{"formula": "Zn3In2Se6", "sg": "R3, #146", "xc": "r2SCAN+rVV10", "crystal density [g cm⁻³]": 5.39, "decomposition energy ΔEd (compound minus competing phases) [meV per atom]": 19, "cohesive energy per atom [eV per atom]": 3.17}
{"formula": "P2-sodium cobalt oxide", "case": "temperature: 300", "xc": "Boltzmann equation in PET-MAD, on a structure that the potential relaxed and DFT didn't", "average lattice thermal conductivity at 300 K from the Boltzmann transport equation with a machine-learned potential [W/(m K)]": 38.15, "lattice thermal conductivity (LTC) along the highest-LTC direction, MLFF-based BTE, 300 K [W/(m K)]": 51.79, "lattice thermal conductivity along the least conductive direction at 300 K (BTE, machine-learned potential) [W/(m K)]": 10.87, "ratio of maximum to minimum directional lattice thermal conductivity at 300 K from the Boltzmann transport equation with a machine learning interatomic potential": 4.77, "directionally averaged lattice thermal conductivity κL of the isotopically pure crystal at 300 K from the phonon BTE with an ML potential [W/(m K)]": 38.17, "mean frequency-normalised phonon linewidth at 300 K from MLIP-based Boltzmann transport [%]": 0.8, "measured": "NaCoO2 (R-3m): thermal conductivity 37 W/(m K) (in the basal plane, 300 K)"}
{"formula": "Ta2Fe4ZnGe", "sg": "P4/mmm, #123", "xc": "r2SCAN+rVV10", "magnetization M [μB per atom]": 0.00}
{"formula": "LiMnP", "sg": "Pnma", "xc": "hybrid DFT (HSE06)", "max. atomic moment [μB]": 4.08, "saturation magnetisation μ_0M_s [T]": 0.00}
{"formula": "CsNaSe", "sg": "P4/nmm, #129", "xc": "derived from G0W0 with the Bethe-Salpeter equation (from r2SCAN)", "calculated abs(Eg,opt − 3.1 eV) [eV]": 0.64}
{"formula": "yellow thallium(I) iodide", "case": "start: r²SCAN", "xc": "GW (G0W0 from r2SCAN)", "calculated Eg [eV]": 3.26, "measured": "band gap 2.87 eV (single crystal, 2 K, polarised reflectance)"}
{"formula": "Sc3PtAu2", "sg": "P-3m1", "xc": "PET-OMAD-S (machine-learned potential)", "mean atomic volume [Å³/atom]": 18.3}
{"formula": "SiH2", "sg": "Pnma, #62", "xc": "hybrid DFT (HSE06)", "calculated Eg (direct) [eV]": 3.89}